Calculated properties

Within r²SCAN+U, Ce4O3Cl4 in Pmm2 is found to have an electron effective mass along the a axis of 1.9 mₑ, a b-axis electron effective mass of 2.1 mₑ and an effective electron mass in the c direction of 17 mₑ.
Within r²SCAN+rVV10, ScAcK2Te4 in P2/m is found to have a hull distance of 48 meV atom⁻¹, an atomization energy per atom of 4.06 eV per atom, a theoretical density of 4.88 g cm⁻³ and a DFT+SOC formation energy of -1.567 eV per atom.
AgPS2 in C2/c was studied in r2SCAN, where its nearest-neighbour bond length d(P–S) equals 2.09 Å and its nearest-neighbour bond length d(Ag–S) equals 2.41 Å.
Within r2SCAN, NiCe in Cmcm is found to have a Bader partial charge averaged over Ce sites of 1.09 e and a Bader partial charge averaged over Ni sites of -1.09 e.
Within r2SCAN, Al4Fe7Ge6 in Im-3m is found to have a shear modulus G of 74.6 GPa, a Young's modulus of 190 GPa, a Poisson's ratio ν of 0.27, a theoretical density of 6.80 g cm⁻³, a bulk modulus B of 137 GPa and a universal anisotropy factor AU of 0.01.
Within r²SCAN+rVV10, Sn2InMnSe5 in Cmc21 is found to have a Mn 3d orbital occupancy per atom of 5.3, an occupied Mn 3d band center relative to the Fermi level of -3.39 eV, an In 5s orbital occupancy per atom of 1.0, an occupied In 5s band center relative to the Fermi level of -6.81 eV, an In 5p orbital occupancy per atom of 1.7 and a Sn 5s orbital occupancy per atom of 1.8.
Within r2SCAN, BaSrPt8B2 in P6/mmm is found to have an absorptive part of the interband relative permittivity at 0.5 eV of 42, an absorptive part of the interband relative permittivity at 0.75 eV of 35, an absorptive part of the interband relative permittivity at 1 eV of 32, an absorptive part of the interband relative permittivity at 1.25 eV of 37, an absorptive part of the interband relative permittivity at 1.5 eV of 26 and an absorptive part of the interband relative permittivity at 2 eV of 20.
Within r2SCAN, Nb2PtAu in I4/mmm is found to have a DOS(EF) of 0.60 per eV per atom.
In3ZnPd2La3 in P-62m was studied in r2SCAN, where its In-site Vzz equals -6.91 ×10²¹ V/m², its η of the EFG at In equals 0.58, its In quadrupolar coupling magnitude equals 129 MHz and its highest pure quadrupole resonance frequency of indium equals 20.9 MHz.
Experiment gives RuS2 (Pa-3) a volume of 14.72 Å³/atom (diffraction). pyrite-type RuS2 was studied in MACE-MPA-0 (machine-learned potential), where its cell volume per atom equals 15 Å³/atom.
Within r2SCAN, Rh5Sc3Si2 in P4/mbm is found to have an elastic constant C11 of 267 GPa, an elastic constant C12 of 111 GPa, an elastic constant C13 of 118 GPa, an elastic constant C33 of 307 GPa, an elastic constant C44 of 80.8 GPa and an elastic constant C66 of 102 GPa.
TiSi(111)/Si(001) contact with B dopant atoms on interfacial Si sites (areal density 1.12 × 10¹⁴ cm⁻²) was studied in r2SCAN (remark: the reference site may not be converged; an idealized interface; this method failed its lab check), where its interfacial segregation energy (Si bulk reference) equals -1.06 eV, its segregation energy E_seg from the TiSi interior equals -0.63 eV and its partition energy in TiSi relative to Si equals -0.43 eV.
Experiment gives unstrained Cu3N (Pm-3m) a band gap of 1.75 eV. Within LAK, anti-ReO3 Cu3N (biaxially strained by +0.75% in the (001) plane) is found to have a calculated bandgap energy of 0.6 eV.
Within r2SCAN, Ga2CoSe4 in I-4 is found to have a hull distance of 0.0 meV atom⁻¹, an atomization energy per atom of 3.54 eV per atom and a theoretical density of 5.10 g cm⁻³.
Within r²SCAN+rVV10, CeI2F in P63/mmc is found to have a hull distance of 0.0 meV atom⁻¹, an atomization energy per atom of 4.65 eV per atom, a theoretical density of 5.62 g cm⁻³ and a DFT+SOC formation energy of -2.602 eV per atom.
ordered SrNiRuSi1.5Ge0.5 in C2 (biaxially strained by -0.75% in the (001) plane) was studied in r2SCAN, where its cell volume per atom equals 18 Å³/atom.
TiPdAu4 in C2/m was studied in r2SCAN, where its wavelength of the reflectance dip equals 550 nm and its dip reflectivity R_dip equals 57 %.
Within r2SCAN, BeGaAlSe4 in I-4 is found to have a Be-site Vzz of -0.041 ×10²¹ V/m², a η of the EFG at Be of 0.00, a Be quadrupolar coupling magnitude of 0.053 MHz, a highest pure quadrupole resonance frequency of beryllium of 0.026 MHz, a Ga-site Vzz of 0.104 ×10²¹ V/m² and a η of the EFG at Ga of 0.00.
Ga4Pd5Sr2 in Fmmm was studied in r2SCAN, where its absorptive part of the interband relative permittivity at 3 eV equals 6.3 and its absorptive part of the interband relative permittivity at 5 eV equals 4.9.
Measurements on unstrained ZrO2 (cubic, Fm-3m) find a refractive index of 2.1107 (at 1529.58 nm, 298 K, yttria-stabilised cubic zirconia). anatase-type ZrO2 in I41/amd (biaxially strained by +2.4% in the (110) plane) was studied in HSE06+BSE, where its EB of the lowest-lying direct exciton equals 0.541 eV, its E_opt (first bright exciton) equals 5.139 eV and its refractive index n at 589 nm with electron-hole interaction equals 2.155.
Within LDA, Al2SiS in I-42d is found to have an electron band mass of 0.34 mₑ.
ZnPt6Ti in P4/mmm was studied in r2SCAN, where its cell volume per atom equals 15 Å³/atom.
Within r²SCAN+rVV10 and r²SCAN, ordered Mg0.2Cd0.8Se in I-4 is found to have a square of the largest thickness-shear coupling factor k of 2.8 %, a thin-film piezo coefficient e31f (max.) of 0.25 C m⁻² and a maximum energy harvesting figure of merit of 0.8 GPa.
Li2BeSiS4 in I-4 (at 300 K) was studied in r2SCAN, where its frequency at which the normalised accumulated lattice thermal conductivity reaches 50% equals 74 1/cm and its frequency at which the normalised accumulated lattice thermal conductivity reaches 90% equals 169 1/cm.
Sc4Co2CuZn in R-3m was studied in r2SCAN, where its slope of ln(magnetic moment) vs. ln(volume) equals 1.65 and its bulk modulus B equals 90.7 GPa.
SnSe in Pnma was studied in HSE06+D3, where its total magnetic moment per atom equals 0.0 μB/atom.
Within r²SCAN0, melilite-type CuBa2Ge2O7 is found to have a maximum spin magnetic moment on a single atom of 0.812 μ_B.
Within PBEsol, NaLi2BiBr6 in R-3 is found to have a Debye characteristic temperature from elastic data of 148.1 K.
A random alloy of Sc1.75Gd0.25O3 in Ia-3 was studied in r2SCAN, where its heat of formation equals -3.8 eV per atom.
WRhPt2 in I-4m2 was studied in r2SCAN, where its N_5d(EF) of W in states/(eV·W atom) equals 0.93, its N_4d(EF) of Rh in states/(eV·Rh atom) equals 0.67 and its N_5d(EF) of Pt in states/(eV·Pt atom) equals 0.44.
UFeSr2O6 in P21/c was studied in r²SCAN+U, where its magnetic polarization J equals 0.00 T and its energy change from FM to the most stable non-FM ordering equals -1 meV per magnetic atom.
WHfMgO6 in P42nm (temp. 300 K) was studied in r2SCAN, where its wavenumber below which modes carry 50% of the heat in a polycrystal with 100 nm grains equals 78 1/cm and its wavenumber below which modes carry 90% of the heat in a polycrystal with 100 nm grains equals 238 1/cm.